Calculated properties

BrO2Rb2 (C2/m, #12) was studied in HSE, where its sizes of the largest moments within atomic spheres (O) equals 0.32 μB. wurtz-stannite AgCd2GaS4 was studied in r²SCAN+D4, where its volume equals 23.2 Å³/atom. When it is measured, the volume is 23.30 Å³/atom (293 K, diffraction).